{"compound": "hexagonal MoWS4", "space_group": "No. 187", "system": "uniaxial strain ∥ [11-20]: -3%, transverse dimensions constant", "measured": "unstrained MoWS4 (alloy, P63/mmc): smallest direct gap 1.92 eV (80 K, reflectance)", "method": "GFN1-xTB (tight binding)", "remark": "doubtful: it relaxed to a cell whose proportions differ from the given one's by over 8%", "calculated smallest direct gap [eV]": 1.322}
{"compound": "CaIn2BaCl6", "space_group": "R3", "method": "HSE06 hybrid DFT", "calculated smallest direct gap [eV]": 4.662}
{"compound": "BaMgS2O8", "space_group": "R-3", "method": "r2SCAN+D3(BJ)", "calculated smallest direct gap [eV]": 7.167}
{"compound": "CsRbLi2S2", "space_group": "P4mm", "method": "evGW0@PBEsol", "calculated smallest direct gap [eV]": 4.515}
{"compound": "orthorhombic Zn3Cd2MgSe6", "space_group": "No. 25", "method": "GLLB-SC", "calculated smallest direct gap [eV]": 2.104}
{"compound": "AlSe", "space_group": "P63mc", "system": "on the lattice of GaSe", "method": "optB86b-vdW", "calculated smallest direct gap [eV]": 1.882}
{"compound": "KCuI2", "space_group": "I-42d", "method": "rev-vdW-DF2", "remark": "doubtful: it relaxed to a cell whose proportions differ from the given one's by over 8%", "calculated smallest direct gap [eV]": 1.337}
{"compound": "orthorhombic HgCd4SeTe4", "space_group": "No. 44", "system": "(010) slab, 11.4 Å slab", "method": "TASK", "calculated smallest direct gap [eV]": 1.556}